DFT results

Within DFT (PBEsol), Li$_{6}$S$_{2}$Se in I4/mmm, tetragonal is found to have a bulk modulus of 40 GPa.

Ir$_{3}$LuB$_{2}$ in P6/mmm, hexagonal was studied in DFT (r2SCAN), where its bulk modulus equals 271 GPa.

hexagonal La$_{2}$O$_{3}$ was studied in HSE06+D3, Reuss's bound, as under hydrostatic pressure, where its bulk modulus equals 123 GPa. Experimentally, La2O3 (P-3m1) has a bulk modulus of 113 GPa (powder, high-pressure equation of state).

Mn5FeIr3 in Cmcm was studied in DFT (r2SCAN), where its bulk modulus equals 165 GPa.

Within DFT (r2SCAN), Sn$_{4}$IrRh$_{3}$Ba$_{2}$ in P$\bar{4}$m2, tetragonal is found to have a bulk modulus of 91 GPa.

Within r²SCAN+U, Ta$_{5}$CeK$_{2}$O$_{15}$ in P4/mbm, tetragonal is found to have a bulk modulus of 182 GPa.

SnInAu$_{2}$Ba in I$\bar{4}$m2, tetragonal was studied in DFT (r2SCAN), where its bulk modulus equals 63 GPa.

Within DFT (r2SCAN), Al$_{9}$Ni$_{3}$Y in R32, rhombohedral is found to have a bulk modulus of 114 GPa.

Nb$_{6}$InBe$_{2}$O$_{11}$ in P$\bar{3}$m1, trigonal was studied in DFT (r2SCAN), where its bulk modulus equals 73 GPa.

PdIrB in Fdd2, orthorhombic was studied in DFT (r2SCAN), where its bulk modulus equals 249 GPa.

Rh$_{2}$Cr$_{3}$N in P4$_{1}$32, cubic was studied in DFT (r2SCAN), where its bulk modulus equals 173 GPa.

GaRu$_{4}$V$_{3}$ in Pmmm, orthorhombic was studied in DFT (r2SCAN), where its bulk modulus equals 251 GPa.

Within MACE-MPA-0 (machine-learned potential), WNiSb$_{2}$ in P6$_{3}$/mmc, hexagonal is found to have a bulk modulus of 118 GPa.

Cu$_{3}$GeSe$_{4}$ in I$\bar{4}$2m, tetragonal was studied in r²SCAN+rVV10, where its bulk modulus equals 76 GPa.

Within DFT (r2SCAN), orthorhombic Mn$_{2}$GdO$_{5}$ is found to have a bulk modulus of 177 GPa.

RhAlZnO$_{4}$ in Imma, orthorhombic was studied in DFT (r2SCAN), where its bulk modulus equals 205 GPa.

Within MACE-MPA-0 (machine-learned potential), Pd$_{8}$W in I4/mmm, tetragonal is found to have a bulk modulus of 181 GPa.

ordered TiGe$_{0.25}$Si$_{1.75}$ in P$\bar{1}$, triclinic was studied in DFT (r2SCAN), where its bulk modulus equals 132 GPa.

Within DFT (r2SCAN), Pt$_{4}$Mg$_{2}$Si in P4/mmm, tetragonal is found to have a bulk modulus of 172 GPa.

Within PET-OMat-S (machine-learned potential), CsRbH2Br4 in I422 is found to have a bulk modulus of 9 GPa.

Within DFT (PBEsol), PtCoGe$_{4}$ in R$\bar{3}$m, rhombohedral is found to have a bulk modulus of 137 GPa.

Within r²SCAN+rVV10, C$_{14}$H$_{14}$F$_{2}$N$_{2}$NiO$_{10}$S$_{2}$ in P$\bar{1}$, triclinic is found to have a bulk modulus of 18 GPa.

trigonal InAlWO6 in #163 was studied in MACE-MPA-0 (machine-learned potential), where its bulk modulus equals 159 GPa.

Within DFT (r2SCAN), RuPdAg$_{2}$F$_{8}$ in P$\bar{1}$, triclinic is found to have a bulk modulus of 37 GPa.

TmTaO4 in P2/c was studied in DFT (r2SCAN), where its bulk modulus equals 158 GPa.

Within r²SCAN+rVV10, Ga$_{4}$In$_{2}$O$_{9}$ in P$\bar{1}$, triclinic is found to have a bulk modulus of 164 GPa.

Within MACE-MPA-0 (machine-learned potential), Co$_{3}$RhRu$_{2}$ in P3m1, trigonal is found to have a bulk modulus of 241 GPa.

HgCd$_{2}$ZnS$_{3}$Se in Pm, monoclinic was studied in Stillinger-Weber (force field), where its bulk modulus equals 67 GPa.

Within DFT (r2SCAN), Ni3Zn2Al in P4/mmm is found to have a bulk modulus of 171 GPa.

Within r²SCAN+rVV10, Be$_{2}$MgN$_{2}$ in P$\bar{3}$m1, trigonal is found to have a bulk modulus of 200 GPa.

HfCaN$_{2}$ in R$\bar{3}$m, rhombohedral was studied in DFT (r2SCAN), where its bulk modulus equals 181 GPa.

Within DFT (r2SCAN), GaPt$_{6}$Ta in P4/mmm, tetragonal is found to have a bulk modulus of 253 GPa.